* CdMo3O12Th (P63/m): r2SCAN meta-GGA volume 15.7 Å³ per atom [experimental value: volume 15.54 Å³/atom (diffraction)]
* C7H14N4O5S (P1): r2SCAN+rVV10 shifted to the HSE06 gap refractive index at 589 nm (at 38° from a) 1.62, refractive index at 589 nm (at 33° from b) 1.74, refractive index at 589 nm (at 48° from c) 1.86